First-principles data

Ti₁₂Si₁₇As₇ in Amm2
functional: r2SCAN meta-GGA
shear modulus μ: 106 GPa

germanium monosulfide (GeS) in Amm2, Ga dopant on a Ge site (Ga_Ge) (4-fold site), 1 out of 12
functional: HSE06 hybrid DFT
remark: doubtful: it includes the strain energy of another functional's geometry
energy of substitution: 0.07 eV

Ta₄SiC₂As in P-6m2
functional: r2SCAN meta-GGA
Im ε_inter at ħω = 3 eV: 16
Im ε_inter at ħω = 5 eV: 11

Ta₂Hf₅ intermetallic in I4/mmm
functional: r2SCAN meta-GGA
atomic volume: 21.2 Å³/atom

CuScAl4O8 in R3m
functional: DFT (PBEsol)
G_Hill: 82.76 GPa
E_VRH: 216.4 GPa
c11: 306.8 GPa
c12: 117.0 GPa
c13: 117.3 GPa

C₁₃H₁₄BrNO in P2₁
functional: r2SCAN+rVV10
m*h,∥c: 1.3 mₑ
hole eff. mass (b direction): 3.9 mₑ

Ag4SnBi in F-43m, In substituting for Bi, 1 in 4
functional: r2SCAN+SOC
electronic density of states near the Fermi level (within about 0.4 eV): 0.327 states/eV per atom

tetragonal MnPt(001) on orthorhombic SiS₂(010)
functional: r2SCAN+rVV10 with HSE06 band edges
remark: this method failed a lab check: a barrier's change between two metals on one substrate
n-type barrier height: 2.22 eV
p-type barrier height: 1.66 eV

AlAs/Al0.875Ga0.125As on AlP0.6875Sb0.3125(001)
functional: HSE06 with spin–orbit coupling
CBO (Al₀.₈₇₅Ga₀.₁₂₅As relative to AlAs): 0.066 eV
VBO (AlAs relative to Al₀.₈₇₅Ga₀.₁₂₅As): -0.076 eV
calculated band gap Eg of AlAs: 1.966 eV
calculated band gap Eg of Al₀.₈₇₅Ga₀.₁₂₅As: 1.956 eV

double perovskite barium yttrium tantalate in Fm-3m
functional: r2SCAN meta-GGA
band-gap shift per unit pressure: 14.8 meV/GPa
calculated band-gap deformation potential dE_g/d ln V: -2.24 eV
calculated direct-gap volume deformation potential aV: -2.24 eV
bulk modulus of elasticity: 151 GPa
experiment: bulk modulus 157 GPa (powder, synchrotron X-ray diffraction in a diamond anvil cell)

scandium indium selenide (ScInSe₃) in Cmc2₁
functional: r2SCAN+rVV10
net magnetic moment μ: 0.00 μ_B/atom

Sc6Ru5Si in Cmmm
functional: r2SCAN meta-GGA
C44: 56.1 GPa
C55: 56.9 GPa
C66: 67.9 GPa

CuGa₂AsSe₂ in I-4m2, vanadium dopant on a Cu site
functional: r2SCAN with HSE06 band edges
remark: further charges may be stable
zero-phonon transition energy for electron capture by the q = +2 defect: 0.70 eV
lattice relaxation energy for electron capture by the +2 charge state: 0.24 eV
average vibrational quantum for electron capture by a centre of charge +2: 19 meV
lower bound to the Huang-Rhys S factor for electron capture at a centre in charge state +2: 12.7
classical ΔEb for nonradiative electron capture at charge +2: 0.21 eV
vertical emission energy for radiative electron capture by the +2 state: 0.45 eV

Ba2AgInTe5 in Cmc21
functional: r2SCAN+rVV10
energy separation between the two highest valence bands: 0.09 eV

Ca3PN in Pnma, at 300 K
functional: r2SCAN meta-GGA
cubic force at classical thermal amplitudes (% of harmonic): 16
% of heat-carrying phonon scattering from 4ph processes: 10
tunnelling contribution as a percentage of thermal conductivity: 15

FeSn2(CN)6 in P-3, electrons
functional: HSE06 with spin–orbit coupling
300 K Seebeck coefficient when doped to 1e+18 carriers per cubic centimeter: -681 μV/K
300 K Seebeck coefficient when doped to 1e+19 carriers per cubic centimeter: -482 μV/K
300 K Seebeck coefficient when doped to 1e+20 carriers per cubic centimeter: -286 μV/K
300 K Seebeck coefficient when doped to 1e+21 carriers per cubic centimeter: -106 μV/K